Calculated properties

## InBPSb [P2_1/m]
r²SCAN results
remark: doubtful: it relaxed to a cell whose proportions differ from the given one's by over 8%
V/N: 22.4 A^3/atom

## Au3Ag7In2 intermetallic [P3m1], neutral Ag vacancy (V_Ag) (site 5 of 7), 48 atoms per supercell, pure elements as reference
PET-MAD-S 1.6 (machine-learned potential) results
defect formation energy: 0.78 eV

## titanium tungsten aluminum carbide (TiW2AlC2) [P6_3/mmc], (10-11) facet, terminated by W over C, Al (out of AlC), W, Ti, W, C (out of AlC) and C
r²SCAN results
electron work function: 4.03 eV

## K2ZrGe2O7 [C2/c], F atom occupying an O lattice site (F_O), Wyck. 8f, x/a = 0.13, y/b = 0.06, z/c = 0.46
r2SCAN with HSE06 band edges results
(−/+) level relative to the valence band maximum: 4.17 eV
(−/+) level's depth below the conduction band minimum: 1.77 eV

## CaC2-type barium peroxide
GGA-PBEsol results
enthalpy of formation: -1.94 eV atom⁻¹
experimental value: formation enthalpy = -630 kJ/mol, or -2.18 eV/atom (tetragonal, 298 K)

## cubic yttrium oxide, Al-O pair (Al_Y–O_i)
HSE06 results
metastable (+/2+) level relative to the valence band maximum: 1.05 eV
metastable (+/2+) level's depth below the conduction band minimum: 4.60 eV
metastable (0/+) level relative to the valence band maximum: 1.00 eV
metastable (0/+) level's depth below the conduction band minimum: 4.66 eV
metastable (−/0) level relative to the valence band maximum: 3.10 eV
metastable (−/0) level's depth below the conduction band minimum: 2.56 eV

## ordered In0.2Al0.8N [P2_1]
HSE06 results
calculated smallest direct band-gap energy Eg,dir: 4.21 eV
calculated fundamental gap including spin–orbit effects: 4.21 eV
ρ: 4.33 g/cc
E_compound − E_competing phases: 33 meV atom⁻¹
experimental value: In0.2Al0.8N (alloy, P63mc): band gap = 4.44 eV (film, in the basal plane, 300 K, spectroscopic ellipsometry)

## lead tin oxide (PbSnO2) [Pmmn]
r2SCAN+rVV10 results
shear modulus: 9 GPa
Young's modulus E: 25 GPa

## TlMgAuSe2 [P2/c]
r2SCAN+rVV10 results
ΔE_hull: 71 meV atom⁻¹
cohesion energy: 3.37 eV atom⁻¹
ρ: 7.32 g/cc
E_form (SOC): -0.652 eV atom⁻¹

## SrTiGe2O7 [C2], free carriers (electrons)
r2SCAN+SOC results
remark: The electrons are so heavy that they may hop rather than move in bands, which the calculation assumes
peak relaxation-time-normalized power factor at 300 K: 9.1 ×10¹⁰ W/(m K² s)
peak relaxation-time-normalized power factor at 600 K: 6.5 ×10¹⁰ W/(m K² s)
peak relaxation-time-normalized power factor at 900 K: 5.2 ×10¹⁰ W/(m K² s)

## BiSbSeTe2 [P2/m], ε_[010] = +1.5%, uniaxial
LDA results
remark: without LO-TO splitting
highest phonon wavenumber at q = 0 (without LO–TO splitting): 166 1/cm

## GaSiTe3 [P-31m]
r2SCAN+SOC results
remark: The undoped crystal's own electrons and holes change the coefficient by 10 μV/K or more up to 10¹⁸ per cm³ at 300 K, up to 10¹⁹ at 600 K and up to 10²⁰ at 900 K, and the second set's often at heavier doping and lower temperature too. Those values, of which some even have their sign reversed, hang on the gap, and on giving electrons and holes the same relaxation time. r2SCAN usually makes a gap too narrow. HSE06 gives these bands a gap of 0.42 eV
carrier concentration n = p in the undoped material at 300 K: 5.2e+17 cm^-3
carrier concentration n = p in the undoped material at 600 K: 9e+18 cm^-3
carrier concentration n = p in the undoped material at 900 K: 3.8e+19 cm^-3

## potassium silver sulfide (KAgS) [Cmcm]
r2SCANh results
V/N: 26.7 A^3/atom

## C7H5NO5Sr [P-1]
r2SCAN+rVV10 results
shortest O–H bond length: 0.97 Å
shortest C–H bond length: 1.08 Å
shortest C–O bond length: 1.25 Å
shortest C–N bond length: 1.33 Å
first-neighbor distance r(C–C): 1.38 Å
shortest Sr–O bond length: 2.47 Å

## ordered ScAs0.25P0.75 [Cmmm]
r²SCAN results
normalized first moment of the occupied P 3p projected density of states about EF: -2.62 eV

## francium zinc selenide (Fr2Zn2Se3) [C2/m]
r2SCAN+rVV10 results
V/N: 31.0 A^3/atom

## BaSr3Cd4In4 [Pm]
r²SCAN results
lowest zone-centre optic mode frequency (negative when imaginary): 47.17 1/cm

## YNiRhSn [F-43m]
r²SCAN results
shortest Ni–Sn bond length: 2.83 Å
shortest Rh–Sn bond length: 2.83 Å
shortest Y–Ni bond length: 2.83 Å

## CaIr3Sn2 intermetallic [P6/mmm]
r²SCAN results
R(450 nm): 44 %
R(550 nm): 60 %
R(633 nm): 62 %
R(650 nm): 61 %

## KNaFeO3 [C2/c]
r2SCAN+U results
electron effective mass: 2.90 m0

## calcium silver nitride (Ca19Ag8N7) [Fm-3m]
r²SCAN results
electric field gradient Vzz at Ag: -4.61 ×10²¹ V/m²
Ag quadrupolar asymmetry parameter ηQ: 0.00

## iron gallium selenide (FeGa2Se4) [P-42m]
r2SCAN shifted to the HSE06 gap results
refractive index for 589 nm light polarised normal to the c axis: 2.91
refractive index along the c axis at 589 nm: 2.94

## ScSbTe3 [Pnma], Zr atom occupying a Sc lattice site (Zr_Sc)
HSE06 results
(0/+) level relative to the valence band maximum: 1.05 eV
(0/+) level's depth below the conduction band minimum: 0.10 eV

## Ca2MgO3 [P-3m1], holes
r2SCAN+SOC results
peak relaxation-time-normalized power factor at 300 K: 12 ×10¹⁰ W/(m K² s)
peak relaxation-time-normalized power factor at 600 K: 32 ×10¹⁰ W/(m K² s)
peak relaxation-time-normalized power factor at 900 K: 49 ×10¹⁰ W/(m K² s)